DFT results

- amorphous Hf₂₂.₁Al₉.₆La₃.₉O₆₄.₄: r2SCAN+rVV10 (remark: a learned potential made the glass; this method failed its lab check; its conductivities tend to be low) κAF(300 K) 0.813 W m-1 K-1, thermal diffusivity at room temperature 0.331 mm²/s
- zinc-blende ZnS (100) surface, terminated by half a layer of Zn over S, from the bulk band edges: HSE06 hybrid DFT surface IP 6.22 eV [lab value: ZnS (F-43m): surface ionisation energy 7.5 eV ((110) face, photoemission)]
- Tb₃Co₃Ga (space group Cmcm): r2SCAN meta-GGA 11 component of the elastic stiffness tensor in Voigt notation 143 GPa, 12 component of the elastic stiffness tensor in Voigt notation 61.9 GPa, 13 component of the elastic stiffness tensor in Voigt notation 64.2 GPa, 22 component of the elastic stiffness tensor in Voigt notation 102 GPa, 23 component of the elastic stiffness tensor in Voigt notation 67.8 GPa, 33 component of the elastic stiffness tensor in Voigt notation 120 GPa
- ZrSn₂F₈ (space group C2/m): r2SCAN+rVV10 shifted to the HSE06 gap long-wavelength index of refraction 1.69, high-frequency relative permittivity 2.84, optical constant n at 589 nm 1.72, optical anisotropy Δn in the long-wavelength limit 0.062, optical birefringence at 589 nm 0.077, Abbe number (νd) 29
- Sr₇Cu₁₆NbO₂₄ (space group P1): r2SCAN+U (remark: the magnetic order is undecided) maximum atomic magnetic moment μ_max 0.60 μ_B, volume magnetization μ0M 0.05 T
- ScHfAg (space group Cmcm): r2SCAN meta-GGA g(EF) 0.79 per eV per atom
- 3R-NbS₂, shear strain of +1.5% between the [11-20] and [1-100] directions: rVV10 lowest zone-center optical phonon frequency (negative if imaginary) 201.7 cm-1
- AgCdAlTe₃ (space group Cm): HSE06 with spin–orbit coupling relaxation-time-normalized electrical conductivity of the undoped crystal at 600 K 2.3e-05 ×10¹⁸ per Ω m s, relaxation-time-normalized electrical conductivity of the undoped crystal at 900 K 0.0024 ×10¹⁸ per Ω m s
- Cu2P7 (space group C2/m), Si on P's site, site 8j at 0.02 0.25 0.58: HSE06 hybrid DFT trap level Et − Ev (-1/0) 0.16 eV, trap depth Ec − Et (-1/0) 1.12 eV
- Li₂SnF₆ (space group P321), (10-10)-plane biaxial strain: +2%, cell clamped out of plane: DFT (PBEsol) me* 0.78 mₑ
- Li₂MgSiSe₄ (space group Pmn2₁): HSE06 hybrid DFT calculated bandgap energy 3.48 eV
- Y₂Be₂SiO₇ (space group P-42₁m): r2SCAN meta-GGA electron mass m* in the basal (ab) plane 0.75 mₑ, effective mass of electrons along the crystallographic c axis 0.87 mₑ
- BaCu₅AuP₂ (space group P4/mmm): r2SCAN meta-GGA principal EFG component Vzz at the Ba site -4.63 ×10²¹ V/m², asymmetry parameter of the electric field gradient at Ba 0.00, Ba quadrupolar coupling constant CQ (absolute value) 26.4 MHz, highest Ba NQR frequency 13.2 MHz, principal EFG component Vzz at the P site 4.26 ×10²¹ V/m², asymmetry parameter of the electric field gradient at P 0.00
- MgV₂O₆ (space group C2/m): r2SCAN with spin–orbit coupling hole-band spin splitting 0.00 meV, k-linear spin-splitting coefficient of the valence band 0.00 eV Å, spin splitting ΔCB 0.00 meV, conduction-band spin-splitting constant α 0.00 eV Å
- Sr2CaPt8Pd (space group C2/m), neutral Sr interstitial, 36-atom cell, from the pure elements: vdW-DF2 (remark: doubtful: it includes the strain energy of another functional's geometry) E_form 3.17 eV
- Li₂La₂Si₃ (space group Cmcm): r2SCAN with spin–orbit coupling (remark: The undoped crystal's own electrons and holes change the coefficient by 10 μV/K or more up to 10²⁰ per cm³ at 300 K, up to 10²¹ at 600 K and up to 10²¹ at 900 K, and the second set's often at heavier doping and lower temperature too. Those values, of which some even have their sign reversed, hang on the overlap, and on giving electrons and holes the same relaxation time. r2SCAN can close a real gap. HSE06 gives these bands no gap) ratio of c-axis electrical conductivity to relaxation time at room temperature without doping 63 ×10¹⁸ per Ω m s, ratio of c-axis electrical conductivity to relaxation time at 600 K without doping 70 ×10¹⁸ per Ω m s, ratio of c-axis electrical conductivity to relaxation time at 900 K without doping 76 ×10¹⁸ per Ω m s
- Si₂Se₃S (space group Cm), N_Se, site 2a: 0.37 0 0.09: HSE06 hybrid DFT (remark: further charges may be stable) trap level Et − Ev (-1/0) 0.89 eV, trap depth Ec − Et (-1/0) 2.00 eV
- BaZnZr₂N₄ (space group Cmcm): HSE06 with spin–orbit coupling relaxation-time-normalized electrical conductivity of the undoped crystal at 900 K 0.00090 ×10¹⁸ per Ω m s
- ScPd4Sn (space group C2/m): r2SCAN meta-GGA density of states at the Fermi level with spin-orbit coupling 0.49 per eV per atom
- CuGeSiP₃ (100) surface (space group Cm): DFT (PBEsol) γ_surf 0.99 J/m2
- Ruddlesden–Popper BaLa₂In₂O₇, Zr_La: HSE06 hybrid DFT trap level Et − Ev (-1/+1) 3.72 eV, trap depth Ec − Et (-1/+1) 0.37 eV
- Sc₂Te₃ (space group P-1), neutral V_Te (site 3 of 6), scandium-rich, 40 atoms/cell: HSE06 hybrid DFT (remark: doubtful: it includes the strain energy of another functional's geometry) E_form 1.26 eV
- YbPd (space group Pnma): r2SCAN meta-GGA absolute value of the spin moment μS at the Yb site (SOC included) 0.19 μ_B
- MnZn₁₃ (space group C2/m): r2SCAN meta-GGA E_form -0.02 eV/atom